Calculated properties

MgAg2GeS4 (P-42m) by PET-OMAD-S (machine-learned potential) -> wavenumber of the lowest-lying optical phonon at the Brillouin zone centre (negative if imaginary) 38.40 cm⁻¹, linear CTE α_avg (300 K) 3.383 ppm/°C, average Grüneisen parameter at 300 K 0.367, molar heat capacity at constant pressure and 300 K 181.44 J/(mol K), S(298.15 K) 269.04 J/(mol K)
ZrSn2SiO8 (Cmm2) by r2SCAN meta-GGA -> wavenumber of the lowest-lying optical phonon at the Brillouin zone centre (negative if imaginary) 109.6 cm⁻¹, linear CTE α_avg (300 K) 3.476 ppm/°C, average Grüneisen parameter at 300 K 0.890, molar heat capacity at constant pressure and 300 K 214.4 J/(mol K), S(298.15 K) 186.6 J/(mol K)
GaAl2Sb3 (Imm2) by PET-OMAD-S (machine-learned potential) -> wavenumber of the lowest-lying optical phonon at the Brillouin zone centre (negative if imaginary) 59.55 cm⁻¹, linear CTE α_avg (300 K) 4.513 ppm/°C, average Grüneisen parameter at 300 K 0.503, molar heat capacity at constant pressure and 300 K 138.96 J/(mol K), S(298.15 K) 209.22 J/(mol K)
ordered In0.2Ga0.2Al0.6N (Imm2) by GGA-PBEsol -> wavenumber of the lowest-lying optical phonon at the Brillouin zone centre (negative if imaginary) 106.0 cm⁻¹, one-third of the trace of the high-frequency dielectric tensor 5.552, linear CTE α_avg (300 K) 3.162 ppm/°C, average Grüneisen parameter at 300 K 0.724, molar heat capacity at constant pressure and 300 K 33.64 J/(mol K), S(298.15 K) 29.44 J/(mol K)
MgCd2STe2 (Cm) by PET-OMAD-S (machine-learned potential) -> wavenumber of the lowest-lying optical phonon at the Brillouin zone centre (negative if imaginary) 37.19 cm⁻¹, linear CTE α_avg (300 K) 3.863 ppm/°C, average Grüneisen parameter at 300 K 0.387, molar heat capacity at constant pressure and 300 K 142.26 J/(mol K), S(298.15 K) 248.94 J/(mol K)
BeO (P42/mnm) by DFT-LDA -> wavenumber of the lowest-lying optical phonon at the Brillouin zone centre (negative if imaginary) 179.4 cm⁻¹, linear CTE α_avg (300 K) 3.936 ppm/°C, linear thermal expansion coefficient perpendicular to the c axis at 300 K 4.411 ppm/°C, linear thermal expansivity along c at 300 K 2.985 ppm/°C, average Grüneisen parameter at 300 K 0.847, molar heat capacity at constant pressure and 300 K 25.40 J/(mol K); vs experiment: BeO (P63mc): linear thermal expansion coefficient = 7.8 10⁻⁶/K (in the basal plane, 301 to 747 K), linear thermal expansion coefficient = 7.8 10⁻⁶/K (along c, 301 to 1022 K), heat capacity = 25.74 J/(mol K) (300 K, handbook value); BeO (bromellite, P63mc): Grüneisen parameter = 1.27 (298 K); BeO (zincite (ZnO) type, P63mc): linear thermal expansion coefficient = 8 10⁻⁶/K (298 to 573 K)
Ba2P (Fm-3m) by PET-OMAD-S (machine-learned potential) -> wavenumber of the lowest-lying optical phonon at the Brillouin zone centre (negative if imaginary) 92.27 cm⁻¹, linear CTE α_avg (300 K) 22.64 ppm/°C, average Grüneisen parameter at 300 K 2.150, molar heat capacity at constant pressure and 300 K 76.02 J/(mol K), S(298.15 K) 139.74 J/(mol K)
Ru2RhAg (Pmmm) by GGA-PBEsol -> wavenumber of the lowest-lying optical phonon at the Brillouin zone centre (negative if imaginary) 118.2 cm⁻¹, linear CTE α_avg (300 K) 8.591 ppm/°C, average Grüneisen parameter at 300 K 2.036, molar heat capacity at constant pressure and 300 K 99.56 J/(mol K), S(298.15 K) 134.52 J/(mol K)
Hf2MoPd (Fm-3m) by GGA-PBEsol -> wavenumber of the lowest-lying optical phonon at the Brillouin zone centre (negative if imaginary) 149.2 cm⁻¹, linear CTE α_avg (300 K) 7.642 ppm/°C, average Grüneisen parameter at 300 K 1.763, molar heat capacity at constant pressure and 300 K 98.24 J/(mol K), S(298.15 K) 146.32 J/(mol K)
stannite Cu2CdSiTe4 (I-42m) by r2SCAN meta-GGA -> wavenumber of the lowest-lying optical phonon at the Brillouin zone centre (negative if imaginary) 45.24 cm⁻¹, linear CTE α_avg (300 K) 9.429 ppm/°C, average Grüneisen parameter at 300 K 1.063, molar heat capacity at constant pressure and 300 K 191.84 J/(mol K), S(298.15 K) 325.20 J/(mol K)
AlB4P4Sb (Imm2) by PET-OMAD-S (machine-learned potential) -> wavenumber of the lowest-lying optical phonon at the Brillouin zone centre (negative if imaginary) 103.9 cm⁻¹, linear CTE α_avg (300 K) 1.420 ppm/°C, average Grüneisen parameter at 300 K 0.270, molar heat capacity at constant pressure and 300 K 174.1 J/(mol K), S(298.15 K) 162.8 J/(mol K)
ruthenium monoboride (RuB) (Immm) by r2SCAN meta-GGA -> wavenumber of the lowest-lying optical phonon at the Brillouin zone centre (negative if imaginary) 206.0 cm⁻¹, linear CTE α_avg (300 K) 5.584 ppm/°C, average Grüneisen parameter at 300 K 1.668, molar heat capacity at constant pressure and 300 K 37.58 J/(mol K), S(298.15 K) 33.90 J/(mol K)
molybdenum diarsenide (MoAs2) (C2/m), under 5 GPa pressure by r2SCAN meta-GGA -> wavenumber of the lowest-lying optical phonon at the Brillouin zone centre (negative if imaginary) 147.6 cm⁻¹, linear CTE α_avg (300 K) 6.897 ppm/°C, average Grüneisen parameter at 300 K 1.526, molar heat capacity at constant pressure and 300 K 70.20 J/(mol K), S(298.15 K) 84.51 J/(mol K)
Zr4CN3 (Pmmm) by PET-OMAD-S (machine-learned potential) -> wavenumber of the lowest-lying optical phonon at the Brillouin zone centre (negative if imaginary) 145.1 cm⁻¹, linear CTE α_avg (300 K) 6.206 ppm/°C, average Grüneisen parameter at 300 K 1.613, molar heat capacity at constant pressure and 300 K 156.32 J/(mol K), S(298.15 K) 147.20 J/(mol K)
Ba3S2Se (P-3m1) by PET-OMAD-S (machine-learned potential) -> wavenumber of the lowest-lying optical phonon at the Brillouin zone centre (negative if imaginary) 61.41 cm⁻¹, linear CTE α_avg (300 K) 13.77 ppm/°C, linear thermal expansion coefficient perpendicular to the c axis at 300 K 12.61 ppm/°C, linear thermal expansivity along c at 300 K 16.07 ppm/°C, average Grüneisen parameter at 300 K 1.430, molar heat capacity at constant pressure and 300 K 147.96 J/(mol K)
HfZrN2O (I4mm) by PET-OMAD-S (machine-learned potential) -> wavenumber of the lowest-lying optical phonon at the Brillouin zone centre (negative if imaginary) 171.1 cm⁻¹, linear CTE α_avg (300 K) 0.461 ppm/°C, average Grüneisen parameter at 300 K 0.120, molar heat capacity at constant pressure and 300 K 94.30 J/(mol K), S(298.15 K) 102.05 J/(mol K)
CsBr (R3m) by PET-OMAD-S (machine-learned potential) -> wavenumber of the lowest-lying optical phonon at the Brillouin zone centre (negative if imaginary) 42.48 cm⁻¹, linear CTE α_avg (300 K) 32.69 ppm/°C, linear thermal expansion coefficient perpendicular to the c axis at 300 K 85.47 ppm/°C, linear thermal expansivity along c at 300 K -72.88 ppm/°C, average Grüneisen parameter at 300 K 1.327, molar heat capacity at constant pressure and 300 K 51.46 J/(mol K); vs experiment: CsBr (Pm-3m): linear thermal expansion coefficient = 47.9 10⁻⁶/K (293 to 323 K), Grüneisen parameter = 1.93 (298.15 K, thermodynamic), heat capacity = 52.2 J/(mol K) (298.15 K); CsBr (cubic, Pm-3m): linear thermal expansion coefficient = 47 10⁻⁶/K (273 K)
ordered In0.25Ga0.25Al0.5N (Amm2) by PET-OMAD-S (machine-learned potential) -> wavenumber of the lowest-lying optical phonon at the Brillouin zone centre (negative if imaginary) 107.3 cm⁻¹, linear CTE α_avg (300 K) 3.579 ppm/°C, average Grüneisen parameter at 300 K 0.768, molar heat capacity at constant pressure and 300 K 34.60 J/(mol K), S(298.15 K) 30.44 J/(mol K)
Sn2PbSiO8 (C2/m) by r2SCAN meta-GGA -> wavenumber of the lowest-lying optical phonon at the Brillouin zone centre (negative if imaginary) 94.77 cm⁻¹, linear CTE α_avg (300 K) 5.284 ppm/°C, average Grüneisen parameter at 300 K 1.156, molar heat capacity at constant pressure and 300 K 217.3 J/(mol K), S(298.15 K) 202.1 J/(mol K)
InAl5N6 (R3) by r2SCAN meta-GGA -> wavenumber of the lowest-lying optical phonon at the Brillouin zone centre (negative if imaginary) 159.8 cm⁻¹, linear CTE α_avg (300 K) 3.079 ppm/°C, average Grüneisen parameter at 300 K 0.777, molar heat capacity at constant pressure and 300 K 189.6 J/(mol K), S(298.15 K) 141.0 J/(mol K)
MgCdHgSe3 (Cm) by GGA-PBEsol -> wavenumber of the lowest-lying optical phonon at the Brillouin zone centre (negative if imaginary) 30.51 cm⁻¹, linear CTE α_avg (300 K) 2.310 ppm/°C, average Grüneisen parameter at 300 K 0.244, molar heat capacity at constant pressure and 300 K 142.74 J/(mol K), S(298.15 K) 254.94 J/(mol K)
stannite copper cadmium germanium selenide (Cu2CdGeSe4) by r2SCAN meta-GGA -> wavenumber of the lowest-lying optical phonon at the Brillouin zone centre (negative if imaginary) 47.82 cm⁻¹, linear CTE α_avg (300 K) 8.541 ppm/°C, average Grüneisen parameter at 300 K 0.966, molar heat capacity at constant pressure and 300 K 191.76 J/(mol K), S(298.15 K) 310.32 J/(mol K)
Ga2BSb3 (P3m1) by GGA-PBEsol -> wavenumber of the lowest-lying optical phonon at the Brillouin zone centre (negative if imaginary) 39.24 cm⁻¹, linear CTE α_avg (300 K) 6.833 ppm/°C, linear thermal expansion coefficient perpendicular to the c axis at 300 K 7.113 ppm/°C, linear thermal expansivity along c at 300 K 6.273 ppm/°C, average Grüneisen parameter at 300 K 0.836, molar heat capacity at constant pressure and 300 K 137.28 J/(mol K)
Al4N3P (Cm) by PET-OMAD-S (machine-learned potential) -> wavenumber of the lowest-lying optical phonon at the Brillouin zone centre (negative if imaginary) 149.6 cm⁻¹, linear CTE α_avg (300 K) 3.457 ppm/°C, average Grüneisen parameter at 300 K 0.669, molar heat capacity at constant pressure and 300 K 140.64 J/(mol K), S(298.15 K) 113.76 J/(mol K)
magnesium oxide (MgO) (P4_2/mnm) by GGA-PBEsol -> wavenumber of the lowest-lying optical phonon at the Brillouin zone centre (negative if imaginary) 103.5 cm⁻¹, one-third of the trace of the high-frequency dielectric tensor 2.946, linear CTE α_avg (300 K) 4.929 ppm/°C, average Grüneisen parameter at 300 K 0.667, molar heat capacity at constant pressure and 300 K 36.56 J/(mol K), S(298.15 K) 30.18 J/(mol K); vs experiment: MgO (Fm-3m): electronic permittivity = 2.95 (table mostly at 300 K), linear thermal expansion coefficient = 10.5 10⁻⁶/K (300 K, handbook value), standard entropy = 26.78 J/(mol K) (298 K); MgO (phase not stated): heat capacity = 37.4 J/(mol K) (273 to 373 K, mean over 32-212 F); MgO (rock salt, Fm-3m): Grüneisen parameter = 1.523 (293 K)
silver(II) oxide (AgO) (P4_2/mmc) by GGA-PBEsol -> wavenumber of the lowest-lying optical phonon at the Brillouin zone centre (negative if imaginary) 117.6 cm⁻¹, linear CTE α_avg (300 K) 3.030 ppm/°C, average Grüneisen parameter at 300 K 0.407, molar heat capacity at constant pressure and 300 K 43.88 J/(mol K), S(298.15 K) 58.26 J/(mol K); vs experiment: AgO (P21/c): heat capacity = 44 J/(mol K) (298 K), standard entropy = 13.81 cal/(mol K) (298 K)
Mo3Rh (Pm-3n) by GGA-PBEsol -> wavenumber of the lowest-lying optical phonon at the Brillouin zone centre (negative if imaginary) 102.9 cm⁻¹, linear CTE α_avg (300 K) 7.038 ppm/°C, average Grüneisen parameter at 300 K 2.225, molar heat capacity at constant pressure and 300 K 99.28 J/(mol K), S(298.15 K) 138.48 J/(mol K)
hcp indium (In) (P6_3/mmc) by GGA-PBEsol -> wavenumber of the lowest-lying optical phonon at the Brillouin zone centre (negative if imaginary) 24.49 cm⁻¹, linear CTE α_avg (300 K) 28.38 ppm/°C, average Grüneisen parameter at 300 K 2.279, molar heat capacity at constant pressure and 300 K 26.50 J/(mol K), S(298.15 K) 58.45 J/(mol K); vs experiment: In (I4/mmm): heat capacity = 26.9 J/(mol K) (300 K), standard entropy = 57.8 J/(mol K) (298.15 K, evaluated compilation); In (tetragonal, I4/mmm): linear thermal expansion coefficient = 33 10⁻⁶/K, Grüneisen parameter = 2.35 (293 K)
FeB-type hafnium monosilicide (HfSi) (Pnma) by r2SCAN meta-GGA -> wavenumber of the lowest-lying optical phonon at the Brillouin zone centre (negative if imaginary) 110.0 cm⁻¹, linear CTE α_avg (300 K) 7.248 ppm/°C, average Grüneisen parameter at 300 K 1.620, molar heat capacity at constant pressure and 300 K 44.74 J/(mol K), S(298.15 K) 53.60 J/(mol K)
Hf2ZrRh (P4/mmm) by PET-OMAD-S (machine-learned potential) -> wavenumber of the lowest-lying optical phonon at the Brillouin zone centre (negative if imaginary) 84.13 cm⁻¹, linear CTE α_avg (300 K) 11.22 ppm/°C, average Grüneisen parameter at 300 K 1.886, molar heat capacity at constant pressure and 300 K 99.16 J/(mol K), S(298.15 K) 168.60 J/(mol K)
ordered In0.5Al0.5As0.25Sb0.75 (P-4m2) by PET-OMAD-S (machine-learned potential) -> wavenumber of the lowest-lying optical phonon at the Brillouin zone centre (negative if imaginary) 39.56 cm⁻¹, linear CTE α_avg (300 K) 4.739 ppm/°C, average Grüneisen parameter at 300 K 0.533, molar heat capacity at constant pressure and 300 K 47.02 J/(mol K), S(298.15 K) 75.68 J/(mol K)
AuHg2InTe4 (I-42m) by GGA-PBEsol -> wavenumber of the lowest-lying optical phonon at the Brillouin zone centre (negative if imaginary) 21.94 cm⁻¹, linear CTE α_avg (300 K) 5.247 ppm/°C, average Grüneisen parameter at 300 K 0.598, molar heat capacity at constant pressure and 300 K 196.00 J/(mol K), S(298.15 K) 409.36 J/(mol K)